DFT results

[r²SCAN] Zr4Ru7P6 (space group Im-3m), recoil-free γ-ray resonance absorption by ruthenium-99: average Mössbauer isomer shift (IS) referenced to ruthenium metal = -0.36 mm/s
[r²SCAN] Rb2HgGeO4 (space group I-4): conduction-band effective mass parallel to the ab plane = 0.44 mₑ, electron effective mass along c = 0.45 mₑ
[r²SCAN] ZnSnP2 (space group P-4m2), 300 K: lattice thermal conductivity = 48 W m-1 K-1, lattice thermal conductivity without isotope scattering = 57 W m-1 K-1, lattice contribution to the thermal conductivity with 100 nm grains = 14 W m-1 K-1, phonon thermal diffusivity = 29 mm²/s, C_V per unit volume = 1.64 MJ/(m³ K), anharmonic phonon linewidth as a percentage of phonon frequency (weighted by heat capacity) = 0.36 [experiment: ZnSnP2 (I-42d): thermal conductivity = 4.2 W/(m K) (polycrystal, 300 K, flash thermal diffusivity)]
[r²SCAN] ZnNpO4 (space group Cmmm): hull distance = 0.0 meV atom⁻¹, cohesion energy = 5.40 eV atom⁻¹, mass density = 8.24 g cm⁻³, formation energy E_f calculated with spin–orbit coupling (SOC) = -2.574 eV atom⁻¹
[r²SCAN] TiCoRhGe (space group F-43m): incompressibility = 200 GPa
[HSE] CsAg2P6O18 (space group C2/m): calculated band gap in one spin channel = 2.15 eV
[r²SCAN] La2Mo2N5 (space group P4/mmm): absorptive part of the interband relative permittivity at 3 eV = 9.6, absorptive part of the interband relative permittivity at 5 eV = 6.5
[r²SCAN] Ac3ThBi4 (space group C2/m): λ × mean-squared phonon energy = 19 meV², logarithmic average phonon frequency ω_log in r2SCAN = 9.6 meV
[r2SCAN+rVV10] ordered Cd0.5Hg0.5Se (space group R3m): lowest optical phonon frequency at Γ (imaginary shown as negative) = 18.41 cm-1
[r²SCAN] CeAgGe (space group P63mc): hole effective mass in the ab plane = 0.75 mₑ, effective hole mass along the crystallographic c axis = 1.2 mₑ
[r²SCAN] InB (space group P-1): mass density = 5.78 g cm⁻³, cohesion energy = 4.26 eV atom⁻¹, N(E_F) = 0.21 per eV per atom
[r²SCAN] Ba2NiRh3Sn4 (space group P-4m2): ħω_p (intraband, unscreened) = 3.84 eV, lowest unscreened intraband plasma energy over electric-field directions = 1.99 eV, lowest bulk plasmon energy = 11.34 eV, −ε′/ε″ (633 nm) = 0.49, opaque-surface solar absorptance α_sol = 39 %, fraction of daylight transmitted by a 10-nm-thick film = 38 %
[r2SCAN+rVV10 with HSE06 band edges] ordered Mg0.5Cd0.5Te (space group Pmc21), V_Te, at (0, 0.16, 0.63), Wyckoff 2a (remark: further charges may be stable): (2+/0) defect level above the top of the valence band = 1.06 eV, (2+/0) defect level below the bottom of the conduction band = 1.35 eV, (0/2-) defect level above the top of the valence band = 2.13 eV, (0/2-) defect level below the bottom of the conduction band = 0.29 eV
[r2SCAN+rVV10] Sr2Mg2Bi3 (space group C2/m): second-order elastic constant C46 = -2.1 GPa
[r2SCAN+D3(BJ)] TaPtTe5 (space group P21/m), V_Ta^0, supercell size: 28 atoms: average outward displacement of the defect's nearest neighbors = 0.201 Å, maximum host-atom displacement = 0.538 Å
[r²SCAN] LaAuSi2 (space group Cmcm): resistivity × MFP, worst axis = 39.1 ×10⁻¹⁶ Ω m²
[r2SCAN + SOC] NH4VO2(SO4)·3H2O (space group P21), mobile holes (h⁺) (remark: The holes are so heavy that they may hop rather than move in bands, which the calculation assumes): maximum power factor divided by relaxation time at room temperature = 2.0 ×10¹⁰ W/(m K² s), maximum power factor divided by relaxation time at 600 K = 1.9 ×10¹⁰ W/(m K² s), maximum power factor divided by relaxation time at 900 K = 2.0 ×10¹⁰ W/(m K² s)
[r²SCAN] Ba2NiAuN (space group P4/mmm): resistivity × MFP, worst axis = 29.1 ×10⁻¹⁶ Ω m²
[r²SCAN] Sr2Pt5Ag5 (space group Pmmm): Drude plasma frequency = 4.15 eV, root-mean-square Fermi velocity = 6.40 ×10⁵ m/s, ρλ = 19.1 ×10⁻¹⁶ Ω m², ħω_p,min = 3.87 eV, ħω_p (max) = 4.30 eV, best-axis ρλ = 18.0 ×10⁻¹⁶ Ω m²
[r²SCAN] ScTiP (space group P4/nmm) (remark: metallic, and in good metals electrons carry most of the heat): Wiedemann–Franz electronic thermal conductivity at room temperature = 17 W m-1 K-1, B/G = 1.58, longitudinal acoustic velocity = 7.52 km/s, speed of sound (transverse waves) = 4.40 km/s, average elastic wave velocity v_m = 4.88 km/s, Debye temperature = 569 K, minimal lattice thermal conductivity (k_min) = 1.4 W m-1 K-1
[r²SCAN] η-Nb3Fe3N: shear modulus μ = 116 GPa, E-modulus = 295 GPa, Poisson ratio = 0.27, mass density = 8.16 g cm⁻³, bulk modulus = 217 GPa, elastic anisotropy index Aᵁ = 0.04
[r²SCAN] BaNiPdSn2 (space group I-4m2): electronic density of states N(E_F) with SO coupling = 0.67 per eV per atom
[r²SCAN] Ba2RuIrO6 (space group R-3m): Ru-site V_zz = -0.71 ×10²¹ V/m², ruthenium electric field gradient (EFG) asymmetry parameter = 0.00, unsigned quadrupole coupling constant (QCC) of Ru = 7.93 MHz, Ru NQR frequency ν_NQR (highest line) = 2.38 MHz
[r²SCAN] Mg6Ni16As7 (space group Fm-3m): maximum phonon wavenumber = 307 cm-1, arithmetic mean of the phonon frequencies = 183 cm-1, Debye temperature θ_D from the average phonon frequency = 351 K, widest gap in the phonon density of states = 0 cm-1, energy of zero-point lattice vibrations = 34.1 meV atom⁻¹, constant-volume specific heat (Cv, 298 K) = 0.418 J/(g K)